N2O3Ti3 [Cmc21, #36] was studied in r²SCAN, where its electron density of states mass equals 4.1 m_e, its effective density of conduction states at 300 K equals 2.1e+20 per cm³, its distance to the next conduction band equals 0.00 eV, its hole mass equals 2.1 m_e, its hole density of states mass equals 2.8 m_e and its effective density of valence states at 300 K equals 1.2e+20 per cm³.

In on Cd's site in CdZn2Te3 [Cc] was studied in HSE06 (remark: further charges may be stable), where its transition level above valence band (+1/-1) equals 1.88 eV and its transition level below conduction band (+1/-1) equals 0.13 eV.

Within r²SCAN and r²SCAN+rVV10, SnSbBS4 [P21] (remark: signs depend on the cell's orientation) is found to have an ions' part of the Pockels coefficient (r12) of -10.1 pm/V, an ions' part of the Pockels coefficient (r22) of -2.86 pm/V, an ions' part of the Pockels coefficient (r52) of 2.56 pm/V, an ions' part of the Pockels coefficient (r61) of -1.50 pm/V, an ions' part of the Pockels coefficient (r43) of -0.81 pm/V and an ions' part of the Pockels coefficient (r63) of 0.61 pm/V.

CuHf4S8 [F-43m] was studied in r²SCAN, where its unscreened plasma energy of free electrons equals 2.59 eV, its lowest plasmon equals 0.88 eV, its width of clear window above plasmon equals 0.48 eV, its sunlight absorbed by an opaque piece equals 71 %, its daylight through a 10 nm film equals 49 % and its mean interband ε2 from 800 to 2500 nm equals 0.67.

Within r²SCAN, Ca3NiCu8 intermetallic [R-3m, #166] is found to have a colour CIELAB (L*) of 82, a colour CIELAB (a*) of 2, a colour CIELAB (b*) of 6 and a colour CIELAB (C*) of 6.

AsCu3S2Se2 [C2, #5] was studied in Boltzmann equation in r²SCAN, where its share of the lattice thermal conductivity that is tunnelling between modes at 300 K by the Boltzmann equation in r2SCAN equals 3.26 % and its mean width of the phonons, as a share of their frequency, at 300 K by the Boltzmann equation in r2SCAN equals 3.28 %.

Within r²SCAN, the scandium titanium silicide ScTiSi2 [Amm2, #38] is found to have a permittivity at 633 nm (ε1) of 6.2 and a permittivity at 633 nm (ε2) of 16.

Interstitial copper in BH4Na [P42/nmc, #137] was studied in r²SCAN with HSE06 band edges (remark: further charges may be stable), where its transition level above valence band (+3/+2) equals 0.72 eV, its transition level below conduction band (+3/+2) equals 6.89 eV, its transition level above valence band (+2/+1) equals 0.94 eV, its transition level below conduction band (+2/+1) equals 6.68 eV, its transition level above valence band (+1/-1) equals 6.06 eV and its transition level below conduction band (+1/-1) equals 1.56 eV.

Within r²SCAN+rVV10, Rh2S6SiZn [C2/m, #12] is found to have a density of 4.63 g/cm³, an energy above competing phases of 4 meV/atom and a cohesive energy of 4.40 eV/atom.

Li on Mg's site in AgMg2AlSe4 [I-42m] was studied in r²SCAN+rVV10 with HSE06 band edges (remark: further charges may be stable), where its unpaired electrons (charge 0) equals 1 and its unpaired electrons (charge -1) equals 0.00.

A calcium monovacancy in calcium niobium oxide CaNb2O4 [Pbcm, #57] (optimal growth conditions for forming the defect) was studied in r²SCAN with HSE06 band edges (remark: further charges may be stable), where its formation energy with Fermi level in mid gap equals -0.49 eV.

the sodium vanadium oxide NaV2O5 [Pmmn, #59] was studied in PBEsol, where its spin moment of V equals 0.28 μB.

CuMnIn2Te4 [I-42m] was studied in r²SCAN + SOC, where its orbital moments (spins along c, Te) equals 0.002 μB and its orbital moments (spins along a, Te) equals 0.000 μB.

Within r²SCAN+rVV10, the thallium iron selenide TlFeSe2 [C2/m, #12] (at a temperature of 300 K) is found to have a median speed (heat carriers along the worst direction) of 0.75 km/s and a median lifetime (heat carriers along the worst direction) of 7.5 ps.

The inner-shell 1s electrons of O atoms in calcium palladium oxide Ca4PdO6 [R-3c, #167] was studied in HSE06, where its binding energy from the valence band top equals 526.38 eV.

the barium iron selenide BaFe2Se4 [I4/m, #87] was studied in r²SCAN, where its gap slope with pressure equals -46.7 meV/GPa, its theoretical gap slope with log volume equals 1.27 eV, its theoretical least direct gap slope with log volume equals 1.65 eV, its log moment slope with log volume equals 0.33 and its hydrostatic bulk modulus equals 27.1 GPa.

Within r²SCAN, Ag2Cr2O7 [C2/m] is found to have a volume of 14.4 Å³/atom. Experimentally, Ag2Cr2O7 (P-1) has a volume of 13.74 Å³/atom (diffraction).

RbCrV2O7 [P2/c] (at 600 K) was studied in r²SCAN+U, where its frequency below which heat is carried (50%) equals 63 cm-1 and its frequency below which heat is carried (90%) equals 371 cm-1.

YCu5In7 intermetallic [Imm2, #44] was studied in r²SCAN, where its states at the Fermi level per eV per atom of its element (Y 4d) equals 0.56, its states at the Fermi level per eV per atom of its element (Cu 3d) equals 0.064, its states at the Fermi level per eV per atom of its element (In 5s) equals 0.072 and its states at the Fermi level per eV per atom of its element (In 5p) equals 0.21.

Within r²SCAN+rVV10, CLa6Te5 [C2/m, #12] is found to have an elastic constant (C46) of 19.0 GPa.

C2H2N6 [P21/c] was studied in r²SCAN+rVV10, where its bulk modulus equals 27 GPa.

Within r²SCAN, the calcium platinum indium germanide Ca3PtIn3Ge2 [P-62m, #189] is found to have an absorption of a small sphere in water (400 to 700 nm) of 15 μm²/μm³ and an absorption of a small sphere in water (700 to 1350 nm) of 3.8 μm²/μm³.

Within r²SCAN with HSE06 band edges, a MgZr/a-HfO2 stack (remark: a learned potential made the glass; doubtful) is found to have a hole barrier of 4.543 eV.

Within r²SCAN, Ta4RuRh5 intermetallic [P-1, #2] is found to have a plasma frequency of 3.08 eV, a rms Fermi velocity of 2.75 ×10⁵ m/s, a resistivity times mean free path of 16.1 ×10⁻¹⁶ Ω m², a lowest plasma frequency of 2.68 eV, a highest plasma frequency of 3.54 eV and a resistivity times mean free path along best axis of 12.2 ×10⁻¹⁶ Ω m².

A dilute Hf solute on Nb's site in Nb3B2 [P4/mbm] was studied in r²SCAN (remark: with a chemical potential of -0.16 eV for the replaced atom), where its heat of solution from its element equals 0.15 eV.

Within r²SCAN, the bismuth cobalt selenide BiCoSe [Pmn21, #31] is found to have an elastic constant (C44) of 75.4 GPa, an elastic constant (C55) of 50.5 GPa and an elastic constant (C66) of 62.0 GPa.

Within PBEsol, the titanium hafnium antimonide Ti2HfSb [P4/mmm, #123] is found to have a resistivity times mean free path, ρλ (mean over directions) of 12.62 10⁻¹⁶ Ω m², a resistivity times mean free path, ρλ (in the basal plane) of 12.75 10⁻¹⁶ Ω m², a resistivity times mean free path, ρλ (along c) of 12.38 10⁻¹⁶ Ω m² and a Poisson's ratio (Hill average) of 0.313.

CaMnO6Te [P-31c, #163] was studied in r²SCAN+U, where its bulk modulus equals 117 GPa.

Within PBEsol, LiSn2Br5 [P-1] (on the lattice of LiSn2Cl5) is found to have a lowest optical phonon at the zone centre (negative if imaginary) of 35.12 cm⁻¹.

Within PET-MAD-S 1.6 (machine-learned potential), Ti3Pd5 intermetallic [P4/mmm, #123] (-1.6% isotropic strain within the (110) plane) is found to have a lowest optical phonon at the zone centre (negative if imaginary) of 59.82 cm⁻¹.

Within r²SCAN+rVV10, vacancy-ordered double perovskite Cs2I6Sn is found to have a mean Bader basin volume (Cs) of 40.2 Å³, a mean Bader basin volume (Sn) of 17.8 Å³ and a mean Bader basin volume (I) of 48.9 Å³.

ScMgAgSn intermetallic [Pmmm, #47] was studied in r²SCAN, where its interband ε2 (3 eV) equals 13 and its interband ε2 (5 eV) equals 8.5.